[HISS] RbCaBrI2 (P2_1/m, monoclinic), S substitutional on Br, 1 of 6 replaced (remark: doubtful: the result may have an error that comes from the set-up or the analysis): largest spin moment on one atom = 0.745 μB
[r2SCAN] PbFCl-type CeOBr: largest spin moment on one atom = 0.943 μB
[HSE06] LaFeC2 (Cc, monoclinic), using the CeFeC2 cell parameters: largest spin moment on one atom = 1.782 μB
[LDA] CuSeO4 (P-1, triclinic) (remark: doubtful): largest spin moment on one atom = 0.535 μB; vs experimental value: CuSeO4 (Pnma): ordered moment = 0.9 μB (for Cu, give or take 0.1, at 7.2 K, by neutron diffraction, on a powder)
[HSE06] Cr2OSBr2 (Pmmn, orthorhombic), at 1 GPa: largest spin moment on one atom = 3.055 μB
[r2SCAN+D3(BJ)] AgCuAsO4 (I-4), +4.5% shear strain between [100] and [001]: largest spin moment on one atom = 0.655 μB, energy relative to the unstrained cell = 1.865 meV/atom, shear stress = 1.010 GPa
[r2SCAN] KMnF3, thin film exposing the (100) face, thickness of about 9 Å, with substitution of the outermost F by Br: largest spin moment on one atom = 4.414 μB
[HSE06] Fe2Ge4SeTe5 (C2/m): largest spin moment on one atom = 3.418 μB
[HSE06] CeZrPd2Sb2 (C2/m), +1.5% uniaxial strain along [11-20]: largest spin moment on one atom = 0.992 μB
[r2SCAN] Fe2P2O7 (C2/m, monoclinic): largest spin moment on one atom = 3.588 μB
[HSE06] ZnFeP2O7 (P1): largest spin moment on one atom = 3.514 μB
[HISS] Rb2NiBr5 (I4mm), (100) surface, 7.4 Å film: largest spin moment on one atom = 1.274 μB
[DD-RSH-CAM] MnTe (Cmc21), +1.2% biaxial strain in the (100) plane: largest spin moment on one atom = 4.641 μB; vs experimental value: unstrained MnTe (NiAs type, P63/mmc): ordered moment = 5 μB (for Mn)
[mBEEF] Mn2N (P-31m, trigonal), magnetic ordering: UUD: largest spin moment on one atom = 2.848 μB; vs experimental value: Mn2N (orthorhombic, Pbcn): ordered moment = 1.6 μB (for Mn, 120 K)
[PBEsol] Pb2MnZnO2SeS (P3m1, trigonal): largest spin moment on one atom = 4.226 μB
[HSE06] Ta2VO6 (P-31m): largest spin moment on one atom = 2.648 μB
[HSE06] Ba2RuInO6 (Fm-3m, cubic) (remark: not the ground state): largest spin moment on one atom = 1.827 μB
[r2SCAN+rVV10] NiSeO3 (Pnma, orthorhombic) (remark: not the ground state): largest spin moment on one atom = 1.701 μB; vs experimental value: ordered moment = 2.11 μB (perovskite, for Ni, 2.3 K, neutron powder diffraction)
[HSE06] CrAlF6 (R-3): largest spin moment on one atom = 2.581 μB
[LDA] C14H24N2NiO15P4 (C2/c, monoclinic), biaxial ε∥ = +1%, (001) plane: largest spin moment on one atom = 1.532 μB
[r2SCAN] GdCuO2 (P6_3/mmc, hexagonal), -3% biaxial strain in (0001), no Poisson relaxation: largest spin moment on one atom = 6.899 μB, energy relative to the unstrained cell = 24.03 meV/atom, mean in-plane stress, positive in tension = -8.537 GPa
[r2SCAN+D3(BJ)] Rb2RhF6 (P-3m1, trigonal): largest spin moment on one atom = 0.650 μB
[PBEsol] CsNdO2 (R-3m, rhombohedral): largest spin moment on one atom = 2.885 μB
[r2SCAN] CdLa2MnO6 (R-3, rhombohedral): largest spin moment on one atom = 2.647 μB
[PBEsol+SOC] GdAsO4 (I41/amd): largest spin moment on one atom = 6.750 μB, largest orbital moment on one atom, in size = 0.014 μB
[HSE06] AmI2 (P2_1/c, monoclinic), (0 0 1)-oriented surface, slab thickness = 7.6 Å: largest spin moment on one atom = 6.706 μB
[rev-vdW-DF2] CoCrS2Br2 (P2_1/m, monoclinic), ultrathin sheet, 2L: largest spin moment on one atom = 2.830 μB
[HSEsol] TiMnPtZn (I-4m2, tetragonal): largest spin moment on one atom = 4.184 μB
[WC] SrMnF6 (P312, trigonal): largest spin moment on one atom = 2.675 μB
[PBEsol] MnTiF6 (Fm-3m, cubic), (0 0 1)-oriented surface, slab thickness = 11.9 Å: largest spin moment on one atom = 4.315 μB
[PBEsol+SOC] BaFeSeO6 (P312, trigonal): largest spin moment on one atom = 1.669 μB, largest orbital moment on one atom, in size = 0.002 μB
[PBEsol] BaAgTeF (P4/nmm, tetragonal), Cd substitutional on Ag, with 25% cadmium (remark: doubtful): largest spin moment on one atom = 0.113 μB